Calculated properties

When Ba8Rh2F (space group C2/m) is calculated with r2SCAN+rVV10, the stiffness coefficient c46 is 1.7 GPa.
When layered perovskite strontium pyroniobate (space group Cmc2₁, no. 36) is calculated with GW (G0W0@r2SCAN), the calculated energy band gap is 4.58 eV. Measurements on it find a band gap of 3.9 eV (layered perovskite).
We ran r2SCAN shifted to the HSE06 gap on Li₂CuHgF₈ (space group C2/m, no. 12) and found that its calculated E_onset − Eg is 0.00 eV, its threshold energy for direct absorption of 10 per micrometer is 2.19 eV, its 589 nm absorption coefficient due to k-conserving transitions is 0.00 per μm and its limiting efficiency of a 0.5-micrometre-thick solar cell based on the direct absorption spectrum is 19.2 %.
When SrCaCuGe₃ (space group Fmmm, no. 69) is calculated with r²SCAN, the total magnetic moment per atom is 0.00 μ_B/atom.
When WGa₁₂Al₆ (space group R3̄, no. 148) is calculated with r²SCAN, the intensity reflection coefficient at 450 nm is 69 %, the intensity reflection coefficient at 550 nm is 70 %, the intensity reflection coefficient at 633 nm is 72 % and the intensity reflection coefficient at 650 nm is 72 %.
When Sc₃Rh₂Ga (space group P4/mmm, no. 123) is calculated with r²SCAN, the perceptual lightness L* is 74, the CIELAB a* is 3, the CIE 1976 b* coordinate is 8 and the CIE 1976 a,b chroma is 9.
When RbKAuAs (space group Ama2) is calculated with SCAN+rVV10, the E_f is -0.63 eV atom⁻¹.
We ran r2SCAN+D3(BJ) on C10H8BrN3O2 (space group P21/m) and found that its average volume per atom is 10.6 A^3/atom. Experimentally, it has a volume of 11.25 Å³/atom (295 K, diffraction).
We ran vdW-DF-cx on LiAlSi₂O₆ (space group C2/c, no. 15) and found that its compression modulus is 139 GPa. When LiAlSi2O6 (C2/c) is measured, the bulk modulus is 145 GPa (resonant ultrasound spectroscopy).
We ran r²SCAN on Ca₂Pd₄InSn₃ (space group P4̄m2, no. 115) and found that its unscreened plasma energy of the conduction electrons is 5.15 eV, its lowest bare plasma energy over all polarisations is 4.18 eV, its lowest bulk plasmon energy is 11.72 eV, its plasmonic quality factor −ε1/ε2 at 633 nm is 1.0, its opaque-surface solar absorptance α_sol is 31 % and its T_vis of a 10 nm film is 43 %.
We ran r2SCAN+rVV10 on AuAsO2 (space group C2) (at 600 K) and found that its 50% thermal conductivity accumulation frequency at 100 nm grain size is 43 cm^-1 and its 90% thermal conductivity accumulation frequency at 100 nm grain size is 269 cm^-1.
We ran r²SCAN on Ti₂Rh₂In₃ (space group R3̄m, no. 166) and found that its zz component of the Ti electric-field-gradient tensor in its principal axis system is 3.75 ×10²¹ V/m², its quadrupole asymmetry parameter for titanium is 0.00, its Ti quadrupolar coupling magnitude is 22.4 MHz, its maximum titanium nuclear quadrupole resonance (NQR) frequency is 4.80 MHz, its zz component of the Rh electric-field-gradient tensor in its principal axis system is -0.52 ×10²¹ V/m² and its quadrupole asymmetry parameter for rhodium is 0.00.
We ran r²SCAN on orthorhombic CaTiO3 (space group Pnma) (remark: has imaginary modes) and found that its clamped-ion dielectric permittivity ε(∞) is 5.64, its optical refractive index is 2.38, its double refraction is 0.013, its below-bandgap Fresnel reflectance is 0.166, its optical polarizability is 8.08 Å³ per formula unit and its highest longitudinal-optic (LO) polar mode frequency is 778 cm^-1. When it is measured, the electronic permittivity is 6 (from n squared), the refractive index is 2.4 (single crystal, at 589 nm) and the size of the birefringence is 0.002 (perovskite, orthorhombic, single crystal, at 589 nm).
When PbFeCl₅ (space group C2/c, no. 15) is calculated with r2SCAN+U+rVV10 shifted to the HSE06 gap, the refractive index in the long-wavelength limit is 1.92, the clamped-ion dielectric permittivity ε(∞) is 3.69, the refractive index at 589 nm is 2.09, the static electronic birefringence is 0.104, the optical birefringence at 589 nm is 0.152 and the threshold energy for direct absorption of 1 per micrometer is 1.99 eV.
When Ca₅Tc₆O₂₄ (space group C2, no. 5) is calculated with r²SCAN (remark: the magnetic order is undecided), the total magnetic moment per atom is 0.06 μ_B/atom.
When ZnP₃O₉ (space group Cc, no. 9) is calculated with r²SCAN, the compression modulus is 41 GPa.
When Ca2Ni3CuSb4 (space group P-4m2) is calculated with r²SCAN, the width of the energy range where the principal components of Re ε differ in sign is 0.00 eV and the mean interband ε″ (800–2500 nm) is 27.
We ran r²SCAN on YTiAu₄ (space group P4/mmm, no. 123) and found that its Ti-site μ_spin magnitude (incl. SOC) is 0.56 Bohr magnetons.
We ran r2SCAN+U on CaBiMnO₅ (space group P2₁/c, no. 14) and found that its energy above the hull (EAH) is 112 meV atom⁻¹, its density ρ is 5.07 g/cm^3 and its spin-orbit-corrected formation energy per atom is -1.893 eV atom⁻¹.
We ran r²SCAN on SrAg₂MgF₆ (space group P2₁/c, no. 14) and found that its E_f is -2.83 eV atom⁻¹.
We ran r²SCAN on Sr₂NiGe₃ (space group Fmmm, no. 69) and found that its electronic DOS at the Fermi energy is 0.42 per eV per atom.
We ran r2SCAN+rVV10 on LaAsTe (space group Pnma, no. 62) and found that its density ρ is 6.64 g/cm^3, its energy above the convex hull of competing phases is -58 meV atom⁻¹ and its cohesive energy of the solid is 4.79 eV atom⁻¹.
When C14H14N4O6 (space group P-1) is calculated with HSE06+D3, the calculated lowest direct band-gap energy E_dir is 3.603 eV.
We ran r²SCAN on YPdTl (space group P6̄2m, no. 189) and found that its density ρ is 9.99 g/cm^3, its energy above the convex hull of competing phases is -31 meV atom⁻¹, its cohesive energy of the solid is 4.16 eV atom⁻¹ and its D(EF) is 0.75 per eV per atom.
When Ge3Si7 (space group Imm2) is calculated with HSE, the average volume per atom is 20.9 A^3/atom.
We ran r²SCAN on Sr₃Au₉In₂ (space group Immm, no. 71) and found that its intensity reflection coefficient at 450 nm is 60 %, its intensity reflection coefficient at 550 nm is 67 %, its intensity reflection coefficient at 633 nm is 70 % and its intensity reflection coefficient at 650 nm is 70 %.
We ran r²SCAN on Zr₃NbAl₈ (space group R3m, no. 160) and found that its calculated energy band gap is 0.00 eV.
When La3MgPd8 (space group R3m) is calculated with r²SCAN, the Bader partial charge averaged over La sites is 1.43 e, the Bader partial charge averaged over Mg sites is 1.39 e and the Bader partial charge averaged over Pd sites is -0.71 e.
When CsCl-type TiFe is calculated with vdW-DF2, the E_f is -0.44 eV atom⁻¹. As measured, it has a formation enthalpy of -45 kJ/mol (298 K, solution calorimetry in liquid Al).
When Mg(Y) in Y₂ZnS₄ (space group Pnma, no. 62) (Wyck. 4a, frac. coords. 0 0 0, most defect-favoring growth limit) is calculated with r2SCAN with HSE06 band edges, the formation energy for EF in the middle of the band gap is 0.16 eV.
We ran r2SCAN+rVV10 on Fe(110) on Nb₂O₅(111) (remark: this method failed a lab check: a work of adhesion's change between two substrates) and found that its interface separation energy is 1.77 J/m^2, its min(W_sep, 2γ_metal) is 1.77 J/m^2 and its angle of contact is 112 °.
When Bi₄Ta₂O₁₁ (space group P1̄, no. 2) is calculated with HSE, the clamped-ion dielectric permittivity ε(∞) is 5.31, the optical refractive index is 2.30, the double refraction is 0.083, the below-bandgap Fresnel reflectance is 0.156 and the optical polarizability is 34.8 Å³ per formula unit.